| formula | symmetry | case | theory | remark | result | lab value |
|---|---|---|---|---|---|---|
| rhombohedral SrAl | #166 | - | r2SCAN+rVV10 | - | ε_2^inter(3 eV) 4.8; ε_2^inter(5 eV) 3.8 | - |
| monoclinic La2Pt5Ge | #8 | - | DFT (r2SCAN) | - | volume 21 Å³ per atom | - |
| orthorhombic thallium nickelate(121) surface | #62 | - | DFT (r2SCAN) | - | surface energy per unit area 1.0 J m-2 | - |
| monoclinic La8AuIn2 | #12 | - | DFT (r2SCAN) | - | 450 nm reflectance 65 %; 550 nm reflectance 63 %; 633 nm reflectance 64 %; 650 nm reflectance 64 % | - |
| K3NpO4(O2) | P21/c | - | hybrid DFT (HSE06) | - | theoretical band gap E_g 2.5 eV | - |
| Sr2In2O5 | C2/m | holes | HSE06 + SOC | - | (S²σ/τ)_max at T = 300 K 14 ×10¹⁰ W/(m K² s); (S²σ/τ)_max at T = 600 K 33 ×10¹⁰ W/(m K² s); (S²σ/τ)_max at T = 900 K 42 ×10¹⁰ W/(m K² s) | - |
| monoclinic SrCa3Au2Zn6 | #6 | - | DFT (r2SCAN) | - | D(E) averaged from about 0.4 eV below to about 0.4 eV above E_F 0.534 states/eV per atom | - |
| orthorhombic SrIrIn2 | #63 | - | DFT (r2SCAN) | - | density of states at the Fermi energy 0.49 per eV per atom | - |
| tetragonal Zn2GaPN4 | #82 | - | DFT (r2SCAN) | - | wavenumber of the lowest-lying optical phonon at the Brillouin zone centre (negative if imaginary) 174.4 cm⁻¹ | - |
| cubic In7Cl9 | #205 | - | r2SCAN+rVV10 | - | theoretical smallest direct gap 2.19 eV | - |
| rhombohedral Nb7Co6 | #166 | one cobalt and one niobium atom with their lattice sites swapped, charge: 0 | DFT (r2SCAN) | - | total energy change on exchanging the positions of two nearby atoms 0.62 eV | - |
| Sr2Cu2S3 | C2/m | - | DFT (r2SCAN) | - | volume 22 Å³ per atom | - |
| glassy Sn-Zn-In-O (cation ratio Sn:Zn:In = 47:40:13) | - | - | r2SCAN+rVV10 | a learned potential made the glass | harmonic c_V at 500 K 0.470 J/(g K); harmonic c_V at 600 K 0.485 J/(g K) | - |
| LiMo2O4 | Imma | - | r2SCAN+U | - | largest site-resolved magnetic moment 1.69 Bohr magnetons; saturation magnetisation μ_0M_s 0.00 T; energy change from FM to the most stable non-FM ordering -104 meV per magnetic atom | - |
| orthorhombic ThTe4 | #23 | - | r2SCAN+rVV10 | - | formation energy -0.8 eV/atom | - |
| cubic BaO(100)/orthorhombic BaCl2(001) | - | - | r2SCAN+rVV10 | - | ideal work of separation 0.557 J m-2; shortest film–substrate distance 2.61 Å; dipole potential step across the interface -1.09 eV | - |
| trigonal Ce2UP3 | #164 | - | r2SCAN+rVV10 | - | size of the spin moment per cerium atom with spin-orbit interaction included 0.81 Bohr magnetons; size of the spin moment per uranium atom with spin-orbit interaction included 2.03 Bohr magnetons; total spin magnetic moment with spin-orbit coupling 0.63 μB per formula unit | - |
| orthorhombic ScHf2CuAu2Zn3 | #38 | - | DFT (r2SCAN) | metallic, and in good metals electrons carry most of the heat | K/G 3.30; v_l 4.00 km/s; S-wave velocity V_S 1.86 km/s; mean acoustic wave velocity 2.09 km/s; T_D 242 K; minimum lattice thermal conductivity 0.65 W/mK | - |
| monoclinic C9H18ClNO2 | #4 | - | r2SCAN+rVV10 | - | formation energy -0.3 eV/atom | - |
| cubic Sr3AsBr3 | #221 | on the lattice of Sr3SbBr3 | PET-MAD-S 1.6 (machine-learned potential) | without LO-TO splitting | top zone-centre optical mode 129 cm⁻¹ | - |
| rhombohedral LaYSbTe | #160 | - | DFT-PBEsol | - | single-crystal elastic constant C13 50.39 GPa; single-crystal elastic constant C33 85.86 GPa; single-crystal elastic constant C44 54.04 GPa; orientationally averaged unscreened plasma frequency 4.115 eV; in-plane Drude plasma frequency 4.048 eV; Drude plasma frequency for light polarized along c 4.247 eV | - |
| V2Te3 | R-3c | - | DFT (r2SCAN) | - | average partial charge on vanadium by Bader partitioning 1.12 e; average partial charge on tellurium by Bader partitioning -0.75 e | - |
| L12 LuPt3 | Pm-3m | - | AM05 | - | unit cell dimension a 4.020 Å | a = 4.027 Å (X-ray powder diffraction) |
| monoclinic lead diiodate | #14 | - | r2SCAN shifted to the HSE06 gap | - | energy at which direct absorption first reaches 1 per micrometre 4.60 eV; theoretical optical absorption onset relative to E_g 0.06 eV; energy at which direct absorption first reaches 10 per micrometre 4.76 eV; coefficient of direct absorption for 589 nm light 0.00 per μm; photovoltaic efficiency limit of a 0.5 μm film from direct optical transitions 0.0 % | - |